Calculated properties

compound  symmetry  system  method  volume per atom [Å3/atom]  expt.
Ba2PdAl4Si3  P-4m2  -  DFT-r2SCAN  21.5  -
monoclinic Na₂S₂O₅  P2₁/m, monoclinic  -  MACE-MPA-0 (machine-learned potential)  15.1  Na2S2O5 (P21/c): volume = 14.71 Å³/atom (153 K, diffraction)
monoclinic SnHgK₂S₄  C2, monoclinic  -  r2SCAN+rVV10  26.8  -
triclinic Hf₂PdO₅  P1̄, triclinic  spin polarisation off  DFT-r2SCAN  12.0  -
triclinic RhC₂O₅  P1, triclinic  -  r2SCAN+rVV10  13.8  -
tetragonal ordered Mg₀.₅Zn₂.₅Hf₂  P4/mmm, tetragonal  -  DFT-r2SCAN  17.6  -
rhombohedral Ga₃ScS₆  R3̄, rhombohedral  -  DFT-r2SCAN  19.4  -
triclinic Sn₂ScRbF₈  P1̄, triclinic  -  DFT-r2SCAN  17.5  -
tetragonal SnAlMo₄  I422, tetragonal  -  DFT-r2SCAN  16.9  -
Mg2Pt6B  Fm-3m  -  BEEF-vdW  15.2  -
tetragonal Al₂Ru  I4/mmm, tetragonal  uniaxially strained by -2.25% along [110]  vdW-DF2  14.8  -
tetragonal GaNaTe₂  P4̄m2, tetragonal  biaxial ε∥ = -1%, (001) plane  DFT-HSE06  33.9  -
hexagonal Mn₁₁Nb₂Hf₆  P6̄m2, hexagonal  -  DFT-r2SCAN  16.3  -
orthorhombic Sn₆GaSr₂  Amm2, orthorhombic  -  DFT-r2SCAN  29.7  -
monoclinic NaPr₂S₂O₈F₃  C2/c, monoclinic  -  DFT-r2SCAN  12.6  -
C16 NiZr2  I4/mcm  -  MS-PBEl  18.2  volume = 18.47 Å³/atom (diffraction)